DFT results

## AlB2-type yttrium diboride
vdW-DF3-opt2 results
lattice constant a: 3.282 Å
lattice constant c: 3.845 Å
measured: a = 3.298 Å (AlB2 type)

## TiNbNi₂Zn₂ (space group P3̄m1, no. 164), ε_[11̄00] = +2%, uniaxial
r²SCAN results
lattice constant a: 4.310 Å
lattice constant c: 5.098 Å
density: 7.985 g/cm³
mean distance to the nearest neighbour: 2.488 Å
shortest distance from Ti to its first shell of neighbours: 2.549 Å
longest distance from Ti to its first shell of neighbours: 2.835 Å

## Ca₂CdI₆ (space group P3̄1m, no. 162)
HSE06+D3 results
lattice constant a: 7.683 Å
lattice constant c: 7.158 Å
density: 4.329 g/cm³
mean distance to the nearest neighbour: 3.050 Å
mean spacing of the layers: 7.158 Å

## rubidium iron molybdate (space group P3̄m1, no. 164)
rev-vdW-DF2 results
lattice constant a: 5.722 Å
lattice constant c: 7.400 Å
measured: a = 5.69, c = 7.48 Å

## Ta6MoW4Ru (space group Imm2)
r²SCAN results
lattice constant a: 4.545 Å
lattice constant b: 6.429 Å
lattice constant c: 13.61 Å
density: 16.85 g/cm³
mean distance to the nearest neighbour: 2.775 Å

## Cu₃IrIn₈ (space group Pm3̄m, no. 221), under 3 GPa
r²SCAN results
lattice constant a: 6.242 Å
density: 8.885 g/cm³
mean distance to the nearest neighbour: 2.701 Å
shortest distance from Cu to its first shell of neighbours: 2.699 Å
longest distance from Cu to its first shell of neighbours: 2.699 Å
change in volume: -3.416 %

## Mo2Ir3Co3 (space group P-6m2), W substituting for Mo (site 1 of 2), 1 in 6
r²SCAN results
lattice constant a: 5.367 Å
lattice constant c: 4.251 Å
mean distance from the doped site to its 12 nearest neighbours: 2.664 Å
change in volume per atom: 0.030 %

## CuPN₂ (space group I4̄2d, no. 122), platinum incorporated on the phosphorus sublattice, doped with 10% platinum
r²SCAN results
lattice constant a: 4.465 Å
lattice constant c: 7.912 Å
mean distance from the doped site to its 4 nearest neighbours: 2.020 Å
change in volume per atom: 3.038 %

## kesterite CZGS (space group I4̄, no. 82)
AM05 results
lattice constant a: 5.278 Å
lattice constant c: 10.500 Å
measured: a = 5.343, c = 10.511 Å (295 K, neutron powder Rietveld refinement)

## Ta4Pt (space group Fmmm)
r²SCAN results
lattice constant a: 3.579 Å
lattice constant b: 4.386 Å
lattice constant c: 22.19 Å
density: 17.52 g/cm³
mean distance to the nearest neighbour: 2.783 Å
mean distance from Ta to its 14 nearest neighbours: 3.040 Å

## W2Co2NiRh (space group C2), +1.6% biaxial strain in the (001) plane
r²SCAN results
lattice constant a: 4.555 Å
lattice constant b: 8.050 Å
lattice constant c: 4.437 Å
density: 13.88 g/cm³
mean distance to the nearest neighbour: 2.572 Å
shortest distance from Co to its first shell of neighbours: 2.552 Å

## In₂AlN₃ (space group P6₃mc, no. 186), germanium incorporated on the aluminum sublattice, 1 out of 8
r²SCAN results
lattice constant a: 3.394 Å
lattice constant c: 16.75 Å
mean distance from the doped site to its 4 nearest neighbours: 1.982 Å
change in volume per atom: 0.720 %